Computed values

Within r2SCAN+U, LiCo2CrO4 (C2/m) is found to have a theoretical density of 5.46 g/cm³ and a ΔE vs. competing phases of 46 meV atom⁻¹.

As measured, KF (Fm-3m) has a band gap of 10.7 eV (rocksalt). rock salt potassium fluoride was studied in r2SCAN+rVV10, where its theoretical smallest direct gap equals 6.915 eV.

Within PET-OMAD-S (machine-learned potential), defect chalcopyrite cadmium thioaluminate (I-4) is found to have a polycrystalline shear modulus in the Voigt-Reuss-Hill approximation of 22.74 GPa, an aggregate Young's modulus Y (VRH) of 57.50 GPa, a C11 of 61.47 GPa, a C12 of 28.10 GPa, a C13 of 32.67 GPa and a C33 of 55.70 GPa.

tetragonal Pt2MnMo (P4/mmm) was studied in r2SCAN, where its root-mean-square Fermi speed ⟨v_F²⟩^(1/2) equals 3.73 10⁵ m/s.

TlCaBr3 (Pnma) was studied in HSE06 with spin-orbit coupling, where its HSE06 band-gap energy (SOC included) equals 4.50 eV, its spin splitting at the top of the valence band with the HSE06 hybrid functional equals 0.000 meV, its VBM Rashba splitting coefficient calculated with HSE06 equals 0.00 eV Å, its CBM spin splitting (HSE06) equals 0.000 meV, its HSE06 Rashba coefficient α_R at the CBM equals 0.00 eV Å and its valley splitting energy at the top of the valence band with the HSE06 hybrid functional equals 0.000 meV.

In the lab, LiZnN (F-43m) shows a volume of 9.67 Å³/atom (diffraction). LiZnN (F-43m) was studied in r2SCAN+rVV10, where its cell volume per atom equals 9.5 A^3/atom.

Within HSE06, rhombohedral CaBF4Br (R3m) is found to have a theoretical smallest valence-to-conduction band separation at the same k-point of 6.39 eV.

gamma-titanium aluminide (P4/mmm) (at 15 gigapascals) was studied in LDA, where its electronic density of states near the Fermi level (within about 0.2 eV) equals 0.825 states/eV per atom and its average v_F equals 4.020 10⁵ m/s.

Tl2Pd5Se6 (R-3m) was studied in PBEsol, where its net spin moment equals 0.00 Bohr magnetons per atom.

half-Heusler IrZrSb was studied in r2SCAN, where its m_h* along the heaviest direction equals 0.59 m₀, its separation ΔE between the top valence band and the next lower band at the hole band edge equals 0.00 eV, its minimum energy separation to the next conduction band for states near the CBM equals 0.11 eV and its minimum splitting between the top two valence bands near the VBM equals 0.00 eV.

Within the learned potential PET-OMATPES, at its own relaxed structure and not DFT's, monoclinic Mn2Cu2O5 (C2/m) is found to have a V_0 (MLIP-relaxed structure) of 13.51 A^3/atom, a ML-potential energy of formation for structures optimised with the same potential of -1.477 eV/atom and a machine-learned force field energy above the hull of competing phases at MLFF-optimised geometries of 57 meV atom⁻¹.

Measurements on Ag (fcc, Fm-3m) at ambient pressure find a bulk modulus of 100.7 GPa. Within PET-OMAD-S (machine-learned potential), face-centered cubic silver (at 6 gigapascals) is found to have a compression modulus of 138 GPa.

cubic antiperovskite Ni3MgC was studied in r2SCAN, where its theoretical density equals 6.51 g/cm³, its ΔE vs. competing phases equals 53 meV atom⁻¹, its E_coh equals 4.77 eV/atom and its DOS at the Fermi level equals 0.96 per eV per atom.

As measured, Ru (P63/mmc) at ambient pressure has a Debye temperature of 555 K (compiled low-temperature limit). hexagonal close-packed ruthenium (at 4.5 gigapascals) was studied in PBEsol, where its Debye temperature Θ_D from the average sound velocity equals 586.1 K.

rhombohedral Al4C3 (R-3m) (at 8 GPa) was studied in PBEsol on HSE06 bands + SOC (remark: doubtful), where its hole drift mobility μ_p (∥ c, T = 300 K) equals 10.36 cm2/V·s.

orthorhombic potassium diselenide (Cmce) was studied in r2SCAN+rVV10, where its net spin moment equals 0.00 Bohr magnetons per atom.

Within r2SCAN+D4, orthorhombic PH5F2 (Cmme) is found to have a cell volume per atom of 9.8 A^3/atom.

Within r2SCAN, hexagonal TlScGd (P63/mmc) is found to have a site magnetic moment (max.) of 7.22 μB, a saturation magnetic polarisation J_s of 1.18 T, a magnitude of the spin polarisation P at the Fermi energy of 89 % and a FM stabilisation energy against the most favourable competing order of 6 meV per magnetic atom.

hexagonal lanthanum scandate (P63/mmc) was studied in PW91, where its m_h* (harmonic average over directions) equals 1.944 m₀.

Within PBEsol, tetragonal LiKTe (P4/nmm) (uniaxial strain ε = -1% along [001]) is found to have a ΔE vs. the undeformed cell of 0.304 meV atom⁻¹ and a uniaxial stress (+ tensile, − compressive) of -0.241 GPa.

Within r2SCAN with independent particles and HSE06's gap, at long wavelengths, CaGeN2 (I-42d) is found to have an independent-particle birefringence Δn in the long-wavelength limit of 0.082 and an independent-particle refractive index in the long-wavelength limit of 2.22.

monoclinic Na8O7H4 (C2/m) was studied in r2SCAN+rVV10, where its formation enthalpy equals -1.37 eV/atom.

orthorhombic titanium nitride fluoride (Pmmn) was studied in r2SCAN+D3, where its energy cost of exfoliation per unit area (ΔE_exf) equals 28.7 meV Å⁻².

Within r2SCAN, rhombohedral HfFe2N3 (R3m) is found to have a theoretical density of 8.10 g/cm³, an E_coh of 5.76 eV/atom and a DOS at the Fermi level of 0.319 per eV per atom.